First-principles data

Formula, Space group, Case, expt., Method, Remark, Result
Mg2AgO6Br, R3, in the unit cell of Mg2AgO6I, -, r2SCAN meta-GGA, doubtful: the cell's symmetry or starting geometry may have kept it from a lower structure, reflectance at 589 nm 27.03 %; refractive index at 589 nm 2.531; extinction coefficient at 589 nm 1.185; refractive index at 193 nm 1.314; extinction coefficient at 193 nm 1.732
TiNb4Te2Se6, P63/mmc, "double counting: fixed, kelvin: 600", -, "PBEsol+DMFT at 600 K with a fixed double counting, paramagnetic", -, "paramagnet's gap by DMFT 0.0 eV; mass enhancement by DMFT 1.60; electronic heat capacity coefficient γ by DMFT, per formula unit 14.9 mJ/(mol K²); paramagnet's largest lasting local moment along one axis by DMFT 0.60 μB; largest instantaneous local moment along one axis by DMFT 1.71 μB"
Ba3AsBr2, Immm, -, -, r2SCAN+rVV10, -, nearest neighbours (Ba–As) 3.20 Å; nearest neighbours (Ba–Br) 3.31 Å
intermetallic Fe2IrCu, Cmmm, -, -, r2SCAN meta-GGA, -, mean Bader basin volume (Fe) 10.5 Å³; mean Bader basin volume (Ir) 18.1 Å³; mean Bader basin volume (Cu) 11.9 Å³
Pr9Sb5O5, P4/n, -, -, r2SCAN+rVV10, "metallic, and in good metals electrons carry most of the heat", bulk over shear modulus 2.04; longitudinal sound speed 4.42 km/s; transverse sound speed 2.40 km/s; mean sound speed 2.68 km/s; Debye temperature 270 K; minimum lattice thermal conductivity 0.59 W/(m K)
intermetallic Y3Cu2, Cmmm, -, -, r2SCAN meta-GGA, "metallic, and in good metals electrons carry most of the heat", bulk over shear modulus 2.83; longitudinal sound speed 4.01 km/s; transverse sound speed 1.96 km/s; mean sound speed 2.21 km/s; Debye temperature 227 K; minimum lattice thermal conductivity 0.53 W/(m K)
intermetallic Mn3Ir, P4/mmm, -, -, r2SCAN meta-GGA, -, plasma frequency 3.52 eV; rms Fermi velocity 3.83 ×10⁵ m/s; resistivity times mean free path 16.1 ×10⁻¹⁶ Ω m²; lowest plasma frequency 3.17 eV; highest plasma frequency 3.69 eV; resistivity times mean free path along best axis 15.1 ×10⁻¹⁶ Ω m²
hafnium manganese nitride (Hf3MnN), Cmcm, (130)-oriented surface, -, r2SCAN meta-GGA, -, surface energy 1.87 J/m2
CoTi2Ta2NbO12, Cmm2, -, -, r2SCAN meta-GGA, -, largest atomic moment 2.52 μB; magnetisation 0.00 T; lead of parallel spins over the best other order -3.1 meV per magnetic atom
beta-lithium orthotantalate, -, -1% [001] uniaxial strain, unstrained Li3TaO4 (C2/c): smallest direct gap = 4.85 eV (diffuse reflectance), DFT (PBEsol), -, computed band gap 4.51 eV
intermetallic Ti6HfAl, P-6m2, "biaxially strained by +1% in the (0001) plane, cell otherwise fixed", -, r2SCAN meta-GGA, -, lowest optical phonon at the zone centre (negative if imaginary) 86.36 cm⁻¹
barium palladium fluoride (BaPd2F8), C2/m, -, -, r2SCAN meta-GGA, -, mean Bader basin volume (Ba) 25.5 Å³; mean Bader basin volume (Pd) 12.5 Å³; mean Bader basin volume (F) 15.0 Å³